DFT results

## triclinic Co2NiMgO6 [P-1, No. 2]
r2SCAN+U results
elastic shear modulus: 74.9 GPa
modulus of elasticity in tension: 183 GPa
lateral contraction ratio ν: 0.22
mass per unit volume: 4.86 g/cc
modulus of hydrostatic compression: 98.2 GPa
elastic anisotropy (universal index): 1.0

## tetragonal Ca10Ge6F [I-42m, No. 121]
r²SCAN results
elastic shear modulus: 26.5 GPa
modulus of elasticity in tension: 66.3 GPa
lateral contraction ratio ν: 0.25
mass per unit volume: 3.28 g/cc
modulus of hydrostatic compression: 44.2 GPa
elastic anisotropy (universal index): 1.1

## rhombohedral Rh4Mn3Er2B6 [R-3m, No. 166]
r²SCAN results
elastic shear modulus: 82 GPa
modulus of elasticity in tension: 210 GPa

## hexagonal MnZr6Si2 [P-62m, No. 189]
r²SCAN results
elastic shear modulus: 55.1 GPa
modulus of elasticity in tension: 142 GPa
lateral contraction ratio ν: 0.29
mass per unit volume: 6.14 g/cc
modulus of hydrostatic compression: 109 GPa
elastic anisotropy (universal index): 0.62

## monoclinic BiLa6As2Se3 [C2/m, No. 12]
r2SCAN+rVV10 results
elastic shear modulus: 38.8 GPa
modulus of elasticity in tension: 98.0 GPa
lateral contraction ratio ν: 0.26
mass per unit volume: 6.61 g/cc
modulus of hydrostatic compression: 69.0 GPa
elastic anisotropy (universal index): 1.6

## cubic ScAuBa2O6 [Fm-3m, No. 225]
r²SCAN results
elastic shear modulus: 89.4 GPa
modulus of elasticity in tension: 224 GPa
lateral contraction ratio ν: 0.25
mass per unit volume: 7.41 g/cc
modulus of hydrostatic compression: 151 GPa
elastic anisotropy (universal index): 0.01

## monoclinic BiCsO2 [C2/c, No. 15]
r²SCAN results
elastic shear modulus: 12 GPa
modulus of elasticity in tension: 31 GPa

## triclinic C8H14O8 [P-1, No. 2]
r2SCAN+rVV10 results
elastic shear modulus: 9.5 GPa
modulus of elasticity in tension: 24.2 GPa
lateral contraction ratio ν: 0.27
mass per unit volume: 1.60 g/cc
modulus of hydrostatic compression: 17.2 GPa
elastic anisotropy (universal index): 0.88

## cubic SrGe2S5 [Fd-3m, No. 227]
r2SCAN+rVV10 results
elastic shear modulus: 19.7 GPa
modulus of elasticity in tension: 50.4 GPa
lateral contraction ratio ν: 0.28
mass per unit volume: 3.31 g/cc
modulus of hydrostatic compression: 37.6 GPa
elastic anisotropy (universal index): 0.03

## hexagonal FeB4 (iron tetraboride) [P6_3/mmc, No. 194]
r²SCAN results
elastic shear modulus: 207 GPa
modulus of elasticity in tension: 487 GPa
lateral contraction ratio ν: 0.17
mass per unit volume: 4.60 g/cc
modulus of hydrostatic compression: 248 GPa
elastic anisotropy (universal index): 0.06
expt.: FeB4 (orthorhombic Pnnm): bulk modulus = 252 GPa (300 K, single crystal X-ray diffraction in diamond anvil cell)

## tetragonal Al4AuCu3Ca2 [P-4m2, No. 115]
r²SCAN results
elastic shear modulus: 32.3 GPa
modulus of elasticity in tension: 85.4 GPa
lateral contraction ratio ν: 0.32
mass per unit volume: 5.22 g/cc
modulus of hydrostatic compression: 79.3 GPa
elastic anisotropy (universal index): 0.16

## orthorhombic Sc3P2S [Immm, No. 71]
r²SCAN results
elastic shear modulus: 74 GPa
modulus of elasticity in tension: 180 GPa

## Sr3Ag4Sn4 [Immm]
r²SCAN results
elastic shear modulus: 18 GPa
modulus of elasticity in tension: 49 GPa

## alpha-arsenic triselenide
r2SCAN+D4 results
elastic shear modulus: 12 GPa
modulus of elasticity in tension: 30 GPa
expt.: As2Se3 (amorphous): shear modulus = 8 GPa; As2Se3 (amorphous, glass): Young's modulus = 18.3 GPa

## monoclinic PtMnSe4 [C2/m, No. 12]
r2SCAN+rVV10 results
elastic shear modulus: 22.8 GPa
modulus of elasticity in tension: 57.2 GPa
lateral contraction ratio ν: 0.26
mass per unit volume: 7.37 g/cc
modulus of hydrostatic compression: 25.4 GPa
elastic anisotropy (universal index): 5.1

## CsCl-type AlSc
r²SCAN results
elastic shear modulus: 47.1 GPa
modulus of elasticity in tension: 119 GPa
lateral contraction ratio ν: 0.26
mass per unit volume: 3.12 g/cc
modulus of hydrostatic compression: 81.9 GPa
elastic anisotropy (universal index): 6.5

## monoclinic AlHgCsTe3 [C2/c, No. 15]
r²SCAN results
elastic shear modulus: 9 GPa
modulus of elasticity in tension: 25 GPa

## Sr7Ga16CrTe16Se16 [P2]
r²SCAN results
elastic shear modulus: 17 GPa
modulus of elasticity in tension: 41 GPa

## rhombohedral Au2Nb3Ti3 [R32, No. 155]
r²SCAN results
elastic shear modulus: 84.8 GPa
modulus of elasticity in tension: 219 GPa
lateral contraction ratio ν: 0.29
mass per unit volume: 9.93 g/cc
modulus of hydrostatic compression: 175 GPa
elastic anisotropy (universal index): 0.28

## trigonal AgTmP2Se6 [P-31c, No. 163]
r2SCAN+rVV10 results
elastic shear modulus: 14.7 GPa
modulus of elasticity in tension: 37.4 GPa
lateral contraction ratio ν: 0.27
mass per unit volume: 5.38 g/cc
modulus of hydrostatic compression: 23.7 GPa
elastic anisotropy (universal index): 1.3

## tetragonal Zr3Te2 [I4/mmm, No. 139]
r2SCAN+rVV10 results
elastic shear modulus: 38 GPa
modulus of elasticity in tension: 92 GPa

## rhombohedral Ge5Te6 [R-3, No. 148]
r²SCAN results
elastic shear modulus: 17 GPa
modulus of elasticity in tension: 41 GPa

## tetragonal AlCr4V [P4/mmm, No. 123]
r²SCAN results
elastic shear modulus: 95.0 GPa
modulus of elasticity in tension: 224 GPa
lateral contraction ratio ν: 0.18
mass per unit volume: 5.95 g/cc
modulus of hydrostatic compression: 115 GPa
elastic anisotropy (universal index): 0.01

## LaY2Mg2 [Cmcm]
r²SCAN results
elastic shear modulus: 19 GPa
modulus of elasticity in tension: 49 GPa

## monoclinic PdCa2Ge2 [C2/m, No. 12]
r²SCAN results
elastic shear modulus: 38.9 GPa
modulus of elasticity in tension: 98.2 GPa
lateral contraction ratio ν: 0.26
mass per unit volume: 5.06 g/cc
modulus of hydrostatic compression: 68.2 GPa
elastic anisotropy (universal index): 0.19

## orthorhombic ZrBa2SeS3 [Immm, No. 71]
r2SCAN+rVV10 results
elastic shear modulus: 29.1 GPa
modulus of elasticity in tension: 75.1 GPa
lateral contraction ratio ν: 0.29
mass per unit volume: 4.45 g/cc
modulus of hydrostatic compression: 59.1 GPa
elastic anisotropy (universal index): 0.75

## cubic Ba2NF [Fd-3m, No. 227]
r²SCAN results
elastic shear modulus: 27.5 GPa
modulus of elasticity in tension: 70.4 GPa
lateral contraction ratio ν: 0.28
mass per unit volume: 5.58 g/cc
modulus of hydrostatic compression: 53.4 GPa
elastic anisotropy (universal index): 0.09

## orthorhombic MgTe2 (magnesium ditelluride) [Pbca, No. 61]
r2SCAN+rVV10 results
elastic shear modulus: 23 GPa
modulus of elasticity in tension: 59 GPa

## ScZrFe4 [F-43m]
r²SCAN results
elastic shear modulus: 81.0 GPa
modulus of elasticity in tension: 202 GPa
lateral contraction ratio ν: 0.24
mass per unit volume: 6.76 g/cc
modulus of hydrostatic compression: 131 GPa
elastic anisotropy (universal index): 0.10

## tetragonal CaB2C2 [P4/mbm, No. 127]
r2SCAN+rVV10 results
elastic shear modulus: 98 GPa
modulus of elasticity in tension: 239 GPa

## Sb2Po2Se [P-3m1]
r2SCAN+D4 results
elastic shear modulus: 15 GPa
modulus of elasticity in tension: 39 GPa

## orthorhombic Cu3BaO4 [Cmmm, No. 65]
r²SCAN results
elastic shear modulus: 40.5 GPa
modulus of elasticity in tension: 105 GPa
lateral contraction ratio ν: 0.30
mass per unit volume: 5.45 g/cc
modulus of hydrostatic compression: 63.9 GPa
elastic anisotropy (universal index): 4.0